DFT results

At the r2SCAN meta-GGA level, RuIrO4 [Cmmm] shows a ρλ along the worst axis of 31.1 ×10⁻¹⁶ Ω m².
At the DFT-LDA level, Bi2Br4ICl [Cm] shows a wavenumber of the lowest-lying optical phonon at the Brillouin zone centre (negative if imaginary) of 34.22 cm⁻¹.
According to a fit to the RPA's screening (on r²SCAN's bands), V3NaO8 [P2_1/m] has a screening wave vector of 1.30 Å⁻¹.
According to DFT (PBEsol), rhombohedral TiBaO3 [R3m] has a wavenumber of the lowest-lying optical phonon at the Brillouin zone centre (negative if imaginary) of 163.4 cm⁻¹, a mean phonon thermal conductivity κ_ph at a temperature of 300 K of 6.400 W m-1 K-1, a basal-plane (⊥ c) lattice thermal conductivity at T = 300 K of 6.487 W m-1 K-1, a c-axis component of the lattice thermal conductivity tensor at 300 K of 6.225 W m-1 K-1 and an average lattice thermal conductivity of the isotopically pure crystal at 300 K of 6.424 W m-1 K-1. Measurements on TiBaO3 (P4mm) find a thermal conductivity of 0.048 W/(cm K) (polycrystal, 300 K), a thermal conductivity of 5.5 W/(m K) (in the basal plane, 300 K, steady state) and a thermal conductivity of 2.6 W/(m K) (single crystal, along c, 295 K, frequency-domain thermoreflectance).
At the r2SCAN meta-GGA level, Cd11Ba [I4_1/amd] shows a calculated energy gap of 0.0 eV.
At the r²SCAN with spin–orbit coupling level, AuPdFe2 [P4/mmm] shows an orbital moment μ_L of Au for spins parallel to the c axis of 0.045 μB and an orbital moment of Au for a-axis magnetisation of 0.058 μB.
At the r²SCANh level, SmLaO2I2 [P4mm] shows a mean atomic volume of 26 Å³ per atom.
According to r²SCAN with HSE06 band edges, Dy incorporated on the Zn sublattice (Dy_{Zn}) in RhZnF5 [C2/c] (remark: further charges may be stable) has a free-to-bound emission linewidth at 300 K (hole capture in charge state 0) of 0.55 eV.
According to r²SCAN+rVV10, the (01-1) facet of Nb2Se9 [P-1] (top layer 3 Se, then 2 Se) has a calculated electronic band gap of the surface of 0.90 eV.
According to r²SCAN (on a learned potential's structures, which DFT didn't relax again where its forces were small, with any size correction from that potential's own relaxations), wulfenite (PbMoO4) [I41/a] has a lowest energy barrier for long-range migration of interstitial Cu of 0.486 eV.
According to r2SCAN meta-GGA, Ga8Pd3Ca3 [Immm] has a small-sphere absorption in water over the 400–700 nm range of 14 μm²/μm³ and a small-sphere absorption in water over the 700–1350 nm range of 4.9 μm²/μm³.
At the r²SCAN+rVV10 with HSE06 band edges level, the Fm-3m PbS(100)/Pnnm FeAs2(101) interface shows a barrier height for holes going from PbS to FeAs2 of 0.0401 eV and a barrier height for electrons going from FeAs2 to PbS of -0.840 eV.
According to OFR2, TiWC [Cm] (remark: doubtful: it includes the strain energy of another functional's geometry) has a ΔH_f of -0.5 eV per atom.
According to DFT (PBEsol), the (010) facet of Cu2SbTe3 [Cc] (film thickness 14.7 Å) has a vacuum work function of 4.8 eV.
At the r²SCAN with HSE06 band edges level, PtSi deposited on Si(001) shows a Schottky barrier to the conduction band of 0.830 eV and a Schottky barrier to the valence band of 0.289 eV. In the lab, PtSi on Si shows a Schottky barrier for electrons of 0.86 eV ((001) face, n-type, laterally homogeneous, image-force lowering not corrected, BEEM) and a Schottky barrier for holes of 0.208 eV (p-type, from photodiode infrared response).
According to HSE06 hybrid DFT, V2ScAgO7 [C2] has an ε_∞ of 4.13, an optical refractive index of 2.03, a birefringence Δn of 0.096, a sub-bandgap reflectance of 0.116 and an electronic part of the polarisability (α_el) of 18.3 Å³ per formula unit.